Task: estimate the r²SCAN+rVV10 result for monoclinic CH3CoNa3O7P2 in No. 11.
Answer: bulk modulus 48 GPa

Q: What does r²SCAN give for tetragonal PaCe4O10 in No. 87?
A: The magnetic moment is 0.07 μB/atom.

Task: estimate the r²SCAN result for tetragonal TaZrScO6 in No. 102.
Answer: elastic constant (C11) 270 GPa, elastic constant (C12) 186 GPa, elastic constant (C13) 146 GPa, elastic constant (C33) 461 GPa, elastic constant (C44) 98.8 GPa and elastic constant (C66) 203 GPa

Q: What does r²SCAN+U shifted to the HSE06 gap give for monoclinic UCuK2Cl8 in No. 10?
A: The theoretical onset above band gap is 0.01 eV and the onset of direct absorption at 10 per μm is 1.19 eV.

Q: What does r²SCAN give for rhombohedral Zr7N in No. 148?
A: The shear modulus is 33 GPa and the Young's modulus is 91 GPa.

Task: estimate the r²SCAN result for rhombohedral Sc3N2 in No. 166.
Answer: mean Bader basin volume (Sc) 13.2 Å³ and mean Bader basin volume (N) 14.7 Å³

Q: What does r²SCAN give for orthorhombic ordered W0.25Mo0.75Cr in No. 47?
A: The bulk modulus is 242 GPa.

Task: estimate the HSE result for orthorhombic C9H19AlN2 in No. 59.
Answer: theoretical band gap 3.25 eV

Task: estimate the r²SCAN result for Mg4CdZnO6 in P-3m1.
Answer: electron effective mass 0.45 m_e

Task: estimate the r²SCAN result for tetragonal ZnCo2Zr in No. 123.
Answer: mean Bader charge (Zr) 1.39 e, mean Bader charge (Co) -0.62 e and mean Bader charge (Zn) -0.16 e

Q: What does GGA-PBEsol give for ScCo5Si2 in P4/mmm?
A: The bulk modulus is 139 GPa.

Task: estimate the r²SCAN result for orthorhombic LaSr2Si4 in No. 71.
Answer: reflectance (450 nm) 40 %, reflectance (550 nm) 31 %, reflectance (633 nm) 34 % and reflectance (650 nm) 36 %

Task: estimate the r²SCAN result for monoclinic Ta2Zn3O8 in No. 15.
Answer: depth of the self-trapped electron's level 1.45 eV and electron self-trapping energy 0.40 eV

Task: estimate the HSE result for C11H17N5O5 in C2.
Answer: theoretical band gap 4.04 eV

Task: estimate the r²SCAN result for cubic PtNiHfSc in No. 216.
Answer: reflectance (450 nm) 34 %, reflectance (550 nm) 39 %, reflectance (633 nm) 41 % and reflectance (650 nm) 42 %

Q: What does r²SCAN give for cubic ordered Hf0.5Zr0.5Zn2 in No. 216?
A: The site moments (Hf) is 0.59 μB and the site moments (Zr) is 0.73 μB.

Q: What does r²SCAN+rVV10 give for P4/mmm MnPt(001) on Pbam PbZrO3(001)?
A: The shortest distance across is 2.05 Å and the interface dipole is 2.09 eV.

Q: What does r²SCAN shifted to the HSE06 gap + SOC give for orthorhombic Pb2CaS3 in No. 71?
A: The refractive index at 589 nm (along a) is 3.59, the refractive index at 589 nm (along b) is 3.99 and the refractive index at 589 nm (along c) is 3.64.

Q: What does r²SCAN+rVV10 give for a neutral Te vacancy in tetradymite Bi2Te2S (Te-rich)?
A: The formation energy is 1.78 eV.

Task: estimate the r²SCAN+U result for orthorhombic Mn2Ba2O5 in No. 55 (for T = 600 K).
Answer: lattice thermal conductivity 3.2 W/(m K), isotopically pure lattice thermal conductivity 3.2 W/(m K), lattice thermal conductivity in 100 nm grains 2.5 W/(m K), lattice thermal diffusivity 1.1 mm²/s, isochoric heat capacity 2.79 MJ/(m³ K) and heat capacity weighted anharmonic linewidth percent of frequency 4.1

Task: estimate the r²SCAN+rVV10 result for orthorhombic HgLiCsS2 in No. 67.
Answer: formation energy -1.07 eV/atom

Q: What does GGA-PBEsol give for tetragonal CoIr4Y2Si3 in No. 115?
A: The density of states within about 0.4 eV of the Fermi level is 0.596 states/eV per atom, the spin polarisation near the Fermi level is -8.09 % and the largest spin moment on one atom is 0.954 μB.

Q: What does r²SCAN give for monoclinic Cd3Co2La4 in No. 10?
A: The field gradient Vzz (Co) is 4.11 ×10²¹ V/m², the field gradient's asymmetry (Co) is 0.09, the quadrupole coupling size (Co) is 41.8 MHz and the highest NQR line (Co) is 8.95 MHz.

Q: What does LDA give for chalcopyrite copper indium sulfide?
A: The formation energy is -0.60 eV/atom.
When it is measured, the formation enthalpy is -222 kJ/mol, or -0.574 eV per atom (from 902 to 1,110 K, by Knudsen-cell mass spectrometry).